Computed values

r2SCAN+rVV10 gives PbBi4Te7 (space group P-3m1) (at 300 K) a κ_lat of 1.2 W m-1 K-1, a lattice thermal conductivity κl in the absence of isotopic disorder of 1.2 W m-1 K-1, a κ_lat (grain size 100 nm) of 0.94 W m-1 K-1, a thermal diffusivity α (lattice only) of 1.0 mm²/s, a heat capacity at constant volume (Cv) of 1.17 MJ/(m³ K) and an anharmonic linewidth/frequency (heat-capacity-weighted, %) of 2.3. Measurements on PbBi4Te7 (P-3m1) find a thermal conductivity of 0.52 W/(m K) (along c, 295 K, less the electrons' part, phonon part of the measured thermal conductivity).
r²SCAN predicts that YLF (YLF) (for T = 600 K) has a lattice thermal conductivity along the a axis of 2.7 W m-1 K-1, a κL along b of 2.7 W m-1 K-1 and a κph ∥ c of 3.5 W m-1 K-1.
r²SCAN predicts that Ag3P11 (space group #8) (for T = 300 K) has a κ_lat of 2.1 W m-1 K-1, a lattice thermal conductivity κl in the absence of isotopic disorder of 2.1 W m-1 K-1, a κ_lat (grain size 100 nm) of 1.1 W m-1 K-1, a thermal diffusivity α (lattice only) of 1.2 mm²/s, a heat capacity at constant volume (Cv) of 1.73 MJ/(m³ K) and an anharmonic linewidth/frequency (heat-capacity-weighted, %) of 2.0.
r²SCAN predicts that Nd2Ta2O7Cl2 (space group #12) (for T = 300 K) has a κ_lat of 6.4 W m-1 K-1, a lattice thermal conductivity κl in the absence of isotopic disorder of 6.5 W m-1 K-1, a κ_lat (grain size 100 nm) of 4.6 W m-1 K-1, a thermal diffusivity α (lattice only) of 2.8 mm²/s, a heat capacity at constant volume (Cv) of 2.27 MJ/(m³ K) and an anharmonic linewidth/frequency (heat-capacity-weighted, %) of 1.7.
r²SCAN predicts that CaAsP (space group C2) (at 600 K) has a lattice thermal conductivity along the a axis of 2.3 W m-1 K-1, a κL along b of 1.5 W m-1 K-1 and a κph ∥ c of 2.1 W m-1 K-1.
r²SCAN gives LiHo3Ge2O8F2 (space group #15) (for T = 600 K) a κ_lat of 1.6 W m-1 K-1, a lattice thermal conductivity κl in the absence of isotopic disorder of 1.6 W m-1 K-1, a κ_lat (grain size 100 nm) of 1.4 W m-1 K-1, a thermal diffusivity α (lattice only) of 0.51 mm²/s, a heat capacity at constant volume (Cv) of 3.17 MJ/(m³ K) and an anharmonic linewidth/frequency (heat-capacity-weighted, %) of 6.8.
r2SCAN+rVV10 gives BaSr2CaSb2O (space group #107) (for T = 600 K) a lattice thermal conductivity along the a axis of 1.4 W m-1 K-1, a κL along b of 1.4 W m-1 K-1 and a κph ∥ c of 0.57 W m-1 K-1.
r2SCAN+U predicts that Mn2TiO4 (space group P4322) (at 600 K) has a κ_lat of 3.7 W m-1 K-1, a lattice thermal conductivity κl in the absence of isotopic disorder of 3.7 W m-1 K-1, a κ_lat (grain size 100 nm) of 2.7 W m-1 K-1, a thermal diffusivity α (lattice only) of 1.1 mm²/s, a heat capacity at constant volume (Cv) of 3.33 MJ/(m³ K) and an anharmonic linewidth/frequency (heat-capacity-weighted, %) of 7.0.
r²SCAN gives CaCuGeO4·H2O (space group #14) (for T = 600 K) a κ_lat of 2.7 W m-1 K-1, a lattice thermal conductivity κl in the absence of isotopic disorder of 2.7 W m-1 K-1, a κ_lat (grain size 100 nm) of 2.4 W m-1 K-1, a thermal diffusivity α (lattice only) of 0.89 mm²/s and a heat capacity at constant volume (Cv) of 3.08 MJ/(m³ K).
r²SCAN gives BaVS3 (barium vanadium sulfide) (space group #9) (for T = 600 K) a κ_lat of 0.67 W m-1 K-1, a lattice thermal conductivity κl in the absence of isotopic disorder of 0.67 W m-1 K-1, a κ_lat (grain size 100 nm) of 0.62 W m-1 K-1, a thermal diffusivity α (lattice only) of 0.39 mm²/s, a heat capacity at constant volume (Cv) of 1.70 MJ/(m³ K) and an anharmonic linewidth/frequency (heat-capacity-weighted, %) of 7.0.
r2SCAN+rVV10 predicts that In8As7P (space group #216) (for T = 300 K) has a κ_lat of 26 W m-1 K-1, a lattice thermal conductivity κl in the absence of isotopic disorder of 26 W m-1 K-1, a κ_lat (grain size 100 nm) of 6.4 W m-1 K-1, a thermal diffusivity α (lattice only) of 18 mm²/s, a heat capacity at constant volume (Cv) of 1.41 MJ/(m³ K) and an anharmonic linewidth/frequency (heat-capacity-weighted, %) of 0.93.
r²SCAN gives L12 CrPt3 (for T = 600 K) (remark: metallic, and in good metals electrons carry most of the heat; by PBEsol, their part is 25 W/(m K) at 300 K; the lattice part leaves out scattering by electrons, so may be too high) a κ_lat of 2.8 W m-1 K-1, a lattice thermal conductivity κl in the absence of isotopic disorder of 2.8 W m-1 K-1, a κ_lat (grain size 100 nm) of 2.3 W m-1 K-1, a thermal diffusivity α (lattice only) of 1.0 mm²/s, a heat capacity at constant volume (Cv) of 2.76 MJ/(m³ K) and an anharmonic linewidth/frequency (heat-capacity-weighted, %) of 2.8.